Simulation summary

formula & space group & experiment & method & remark & bulk modulus K [GPa] \\
\hline
PbTe2 & I4/mcm & - & r2SCAN+rVV10 & - & 44 \\
Bi2Ca2O5 & P2_1/c & - & r²SCAN & - & 60 \\
B2 IrLu & - & - & r²SCAN & - & 160 \\
Ca3UAs4 & I4/mmm & - & r2SCAN+rVV10 & - & 63 \\
Sn4Pd6Sr & P-6m2 & - & r2SCAN+rVV10 & - & 120 \\
Ir2ScSi & Cmcm & - & r²SCAN & - & 217 \\
ScK2SbS4 & P2/m & - & SevenNet-0+D3(BJ) (machine-learned potential) & - & 42 \\
La3BeSbS7 & P63 & - & r²SCAN & - & 47 \\
PaOBr3 (protactinium oxytribromide) & C2/m & - & r2SCAN+rVV10 & - & 20 \\
Ba3Ga2Ge2 & Immm & - & r²SCAN & - & 36 \\
V4Cs2O9 & P4_2/m & - & r2SCAN+U & - & 43 \\
tetragonal thallium monoselenide & - & bulk modulus = 26.8 GPa (TlSe type (TlSe I), polycrystal, 298 K, high-pressure X-ray diffraction) & r2SCAN+rVV10 & - & 31 \\
K3CsCl8F4 & I4/mmm & - & PET-MAD-S 1.6 (machine-learned potential) & - & 22 \\
Sb2O3 (diantimony trioxide) & Fd-3m & bulk modulus = 20 GPa (powder, X-ray diffraction in a diamond anvil cell) & r²SCAN & - & 17 \\
Ag3Na2RbSb2 & R-3m & - & r2SCAN+rVV10 & - & 28 \\
Zn3Pt2Ni2Ge & P4/mmm & - & r²SCAN & - & 177 \\
Bi3MnNb12O36 & P1 & - & r²SCAN & - & 86 \\
Sr2Ga & C2/m & - & r2SCAN+rVV10 & - & 20 \\
ZrTiZnN & Cmcm & - & r²SCAN & - & 162 \\
Al2Zn2Ag & R-3m & - & r²SCAN & - & 97 \\
Bi2S3 & P21/m & Bi2S3 (Pnma): bulk modulus = 36.6 GPa (pressure-volume equation of state) & SOGGA & - & 23 \\
Ga2RuLi4 & R-3m & - & r²SCAN & - & 45 \\
Al3Co4Si & P4/mmm & - & r²SCAN & - & 202 \\
TiRhIr & P63/mmc & - & r²SCAN & - & 261 \\
Cu2PdNi & P4/mmm & - & r²SCAN & - & 170 \\
SnPd4Sc & C2/m & - & r²SCAN & - & 141 \\
P2Te3 & C2/m & - & rev-vdW-DF2 & doubtful: it relaxed to a cell whose proportions differ from the given one's by over 8% & 36 \\
Hf3NbB2BiS & P3m1 & - & r²SCAN & - & 135 \\
C16H10O10Zn2 & P-1 & - & r2SCAN+rVV10 & - & 27 \\
Pb3CaS4 & Pm-3m & - & r²SCAN & - & 59 \\
Sr3Ga2GeSi & Imm2 & - & r²SCAN & - & 46 \\
Ni2Zr2Sc & P4/mbm & - & r²SCAN & - & 121 \\